Simulation summary

| compound | symmetry | case | method | remark | result | measured |
|---|---|---|---|---|---|---|
| Ca2NbO4 | I4/mmm | - | WC | doubtful: it includes the strain energy of another functional's geometry | formation energy from the elements -2.9 eV/atom | - |
| Ce2Co12P7 | P-6 | - | DFT (r2SCAN) | - | volume dependence of the magnetic moment, ∂ln m/∂ln V 1.99; bulk modulus −V(∂P/∂V) 201 GPa | - |
| Ti2Ni2SnSb | I-42d, tetragonal | - | DFT (r2SCAN) | - | CIE 1976 lightness 76; a* 1; CIELAB b* (+ yellow, − blue) 0.00; CIELAB chroma C* 1 | - |
| RaVSeS2 | Amm2 | - | r2SCAN+rVV10 | - | Ra 6d partial density of states at the Fermi level per eV per Ra atom 0.053; V 3d partial density of states at the Fermi level per eV per V atom 1.15; Se 4p partial density of states at the Fermi level per eV per Se atom 0.38; S 3p partial density of states at the Fermi level per eV per S atom 0.25 | - |
| Sc6Pd5Au | Cmmm, orthorhombic | - | DFT (r2SCAN) | - | Fermi-level DOS including spin-orbit effects 0.62 per eV per atom | - |
| MgPtAuIn | F-43m, cubic | - | DFT (r2SCAN) | - | 400–700 nm absorption cross section per volume of a sphere in water in the small-particle limit 19 μm²/μm³; 700–1350 nm absorption cross section per volume of a sphere in water in the small-particle limit 3.7 μm²/μm³ | - |
| Hf2N2Se | P63/mmc, hexagonal | N vacancy | hybrid DFT (HSE06) | further charges may be stable | (3+/2+) charge transition level above the VBM 0.24 eV; (3+/2+) charge transition level below the CBM 1.23 eV; (2+/+) charge transition level above the VBM 0.40 eV; (2+/+) charge transition level below the CBM 1.07 eV; (+/0) charge transition level above the VBM 1.46 eV; donor ionization energy (+/0) 0.01 eV | - |
| Ba3CaRhO6 | R-3c | - | DFT (r2SCAN) | without LO-TO splitting | highest Γ-point phonon frequency 558 cm-1 | - |
| YNi2Ga3 | Cmcm, orthorhombic | - | DFT (r2SCAN) | - | ħω_p (intraband, unscreened) 3.82 eV; smallest principal value of unscreened ħω_p 3.25 eV; ħω of the lowest plasmon 14.73 eV; solar absorptance αs (opaque) 45 %; daylight transmission at 10 nm thickness 28 %; spectral extent of optical hyperbolicity 0.00 eV | - |
| ScIrAs | P-62m | - | DFT (r2SCAN) | - | mean atomic volume 16 Å3/atom | - |
| V3In2Sn5 | C2/m, monoclinic | - | DFT (r2SCAN) | - | net magnetic moment μ 0.0 μB per atom | - |
| Y12SnSi4S28 | P1, triclinic | - | DFT (r2SCAN) | - | single-crystal elastic constant C45 -1.7 GPa; single-crystal elastic constant C46 0.0 GPa; single-crystal elastic constant C56 2.7 GPa | - |
| In2O3–Ga2O3–SnO2–HfO2 glass (44.5 mol% In2O3, 23.5 mol% Ga2O3, 20.2 mol% SnO2, 11.8 mol% HfO2) | - | - | r2SCAN+rVV10 | a learned potential made the glass; this method failed its lab check; its conductivities tend to be low | Allen–Feldman thermal conductivity κAF at T = 600 K 0.900 W m-1 K-1 | - |
| TiVIr6 | P-6m2, hexagonal | 10 GPa | PBEsol+DMFT | - | largest long-lived d-shell local moment in the paramagnetic state 0.105 μB; maximum short-time (τ = 0) d-shell moment 1.818 μB; quasi-particle mass in units of the bare band mass 1.041 | - |
| SnSO4 | P-1, triclinic | - | r2SCAN+rVV10 | - | single-crystal elastic constant C24 4.5 GPa; single-crystal elastic constant C25 3.0 GPa; single-crystal elastic constant C26 2.0 GPa; single-crystal elastic constant C34 -8.5 GPa; single-crystal elastic constant C35 11.5 GPa; single-crystal elastic constant C36 -6.9 GPa | - |
| In3Ga2Bi4 | C2/m, monoclinic | - | r2SCAN+rVV10 | - | 400–700 nm absorption cross section per volume of a sphere in water in the small-particle limit 8.2 μm²/μm³; 700–1350 nm absorption cross section per volume of a sphere in water in the small-particle limit 2.4 μm²/μm³ | - |
| Y2Rh2Sb | Immm, orthorhombic | - | DFT (r2SCAN) | - | imaginary part of the dielectric constant due to interband transitions at 3 eV 16; imaginary part of the dielectric constant due to interband transitions at 5 eV 8.5 | - |
| CdIn4Sb4Se | R3m | - | r2SCAN+rVV10 | - | shear modulus μ 20.8 GPa; Young's modulus 54.3 GPa; lateral contraction ratio ν 0.31; D_calc 5.64 g cm⁻³; bulk modulus −V(∂P/∂V) 46.5 GPa; universal anisotropic index 0.71 | - |
| KPaO2Se | P4mm, tetragonal | - | r2SCAN shifted to the HSE06 gap | - | no(589 nm) 2.11; real part of the refractive index for E ∥ c at 589 nm 2.57 | - |
| Cu2MgGeTe4 | I-42m, tetragonal | - | r2SCAN+SOC | The undoped crystal's own electrons and holes change the coefficient by 10 μV/K or more up to 10¹⁸ per cm³ at 300 K, up to 10¹⁹ at 600 K and up to 10²⁰ at 900 K, and the second set's often at heavier doping and lower temperature too. Those values hang on the gap, and on giving electrons and holes the same relaxation time. r2SCAN usually makes a gap too narrow. HSE06 gives these bands a gap of 0.71 eV | undoped thermopower S at 300 K with relaxation time inversely proportional to the DOS -99 uV/K; undoped thermopower S at 600 K with relaxation time inversely proportional to the DOS -49 uV/K; undoped thermopower S at 900 K with relaxation time inversely proportional to the DOS -9 uV/K | - |
| Hf4ZrAg5 | P4/mmm, tetragonal | - | DFT (PBEsol) | - | mean atomic volume 19 Å3/atom | - |
| PdPtBi | C2/m, monoclinic | - | DFT (r2SCAN) | - | EFG tensor eigenvalue Vzz for Pd 4.91 ×10²¹ V/m²; EFG asymmetry (Pd) 0.87; abs(CQ) for Pd 78.3 MHz; max. NQR freq. (Pd) 21.2 MHz; EFG tensor eigenvalue Vzz for Bi -5.49 ×10²¹ V/m²; EFG asymmetry (Bi) 0.87 | - |
| Cr3B4 | Immm, orthorhombic | - | RPBE | - | mean atomic volume 8 Å3/atom | volume = 8.20 Å³/atom (diffraction) |
| Co2Au2O5 | Cm, monoclinic | - | r2SCAN+U | - | formation energy from the elements -0.6 eV/atom | - |